First-principles data

1. layered hexagonal MoMgN2, +4.5% biaxial strain in (10-10), no Poisson relaxation: WC computed smallest direct gap 1.487 eV
2. Sr2Cu2MgO2Se2 (I4/mmm): hybrid DFT (HSE06) computed smallest direct gap 2.381 eV, orientationally averaged effective hole mass (harmonic average) 0.593 m₀, shear modulus (VRH average) 48.48 GPa, Hill-averaged Young's modulus 119.8 GPa, C11 165.0 GPa, C12 56.08 GPa
3. PtLi2O3 (C2/m), under uniaxial strain of +2.25% in the [100] direction: B3LYP computed smallest direct gap 4.109 eV; vs measured: unstrained PtLi2O3 (C2/m): band gap = 2.3 eV (UV-visible reflectance)
4. ordered In0.125Al0.875N (P3m1), same cell size and shape as GaAl7N8: hybrid DFT (HSE06) computed smallest direct gap 2.741 eV
5. hexagonal diamond Si (P6_3/mmc), (11-20) plane strained biaxially by +1%: hybrid DFT (HSE06) computed smallest direct gap 1.635 eV, E_strained − E_unstrained 2.839 meV atom⁻¹, mean in-plane stress σ∥ (positive = tensile) 2.236 GPa; vs measured: unstrained Si (Fd-3m): smallest direct gap = 3.4 eV (300 K)
6. ThAg2K2S4 (C2/m), under uniaxial strain of -0.8% in the [100] direction: hybrid DFT (HSE06) computed smallest direct gap 2.451 eV, E_strained − E_unstrained 0.364 meV atom⁻¹, σ_uniaxial (tensile > 0) -0.569 GPa
7. Al3Ga2InAs6 (P3m1): hybrid DFT (HSE06) computed smallest direct gap 1.133 eV
8. ordered Ca2PBr0.5I0.5 (R-3m): hybrid DFT (HSE06) computed smallest direct gap 2.738 eV
9. TiO2 (P2_1/c): hybrid DFT (HSE06) computed smallest direct gap 5.003 eV; vs measured: TiO2 (anatase, I41/amd): smallest direct gap = 3.98 eV (experiment quoted from earlier work)
10. scheelite-type MoSrO4: DD-r2SCANH computed smallest direct gap 6.656 eV
11. AlGa2N3 (P3m1), (0001) plane strained biaxially by +2%: evGW0@r2SCAN computed smallest direct gap 3.990 eV; vs measured: AlGa2N3 (alloy, P63mc): band gap = 4.09 eV (film, photoluminescence peak)
12. Rb2Sb2OSe3 (P1): hybrid DFT (HSE06) computed smallest direct gap 2.832 eV